DFT results

Calculations on rhombohedral rubidium thallium oxide RbTlO2 [R-3m] with WC yield a computed energy band gap of 0.93 eV. Calculations on a sheet of GeBiSbS4 (bilayer, 180° twist, S on top of Ge) with DFT-LDA yield a computed energy band gap of 0.00 eV. Calculations on half-Heusler TiCoAs with B3LYP yield a computed energy band gap of 2.27 eV. With r2SCAN meta-GGA, we obtain for AlCu [P-6m2] a computed energy band gap of 0.00 eV. Experiment gives AlCu (body-centered orthorhombic) a band gap of 0 eV (metallic, no gap). Calculations on cubic hafnium(IV) nitride [I-43d] with r2SCAN meta-GGA yield a computed energy band gap of 1.36 eV. In the lab, it shows a band gap of 1.8 eV (at an unstated temperature, by x-ray absorption and emission). With DFT (PBEsol), we obtain for tetragonal ordered Mg0.5Zn0.5Te [P-4m2] (+1% (001) biaxial strain) a computed energy band gap of 1.47 eV. Calculations on rhombohedral ordered Cs1.5Rb0.5O [R3m] with HSE06 hybrid DFT yield a computed energy band gap of 1.48 eV. Calculations on T2-MgAl2C2 [P-3m1] (+1.6% (11-20) biaxial strain) with PBE+D3(BJ) yield a computed energy band gap of 1.68 eV. With r2SCAN meta-GGA, we obtain for tetragonal cesium platinum phosphide Cs2PtP2 [I4/mmm] a computed energy band gap of 0.63 eV. Calculations on tetragonal ordered TbOBr0.25Cl0.75 [P4mm] with DFT (PBE) (remark: 4f levels left out) yield a computed energy band gap of 4.81 eV. Calculations on NbV [Pm-3m] with DFT-LDA yield a computed energy band gap of 0.00 eV. With r2SCAN meta-GGA, we obtain for In2Nb4O11 [R-3c] a computed energy band gap of 0.41 eV. With DFT-LDA, we obtain for gamma-TiCu (+3% (001) biaxial strain) a computed energy band gap of 0.00 eV. Calculations on GeSe [Cmc21] with r2SCAN+rVV10 yield a computed energy band gap of 1.00 eV. When GeSe (Pnma) is measured, the band gap is 1.0 eV (single crystal, optical absorption). Calculations on tetragonal BeB2Se4 [I-4] with HSE06 hybrid DFT yield a computed energy band gap of 2.84 eV. Calculations on LaBi2I5 [P21/m] with HSE06 hybrid DFT yield a computed energy band gap of 1.71 eV.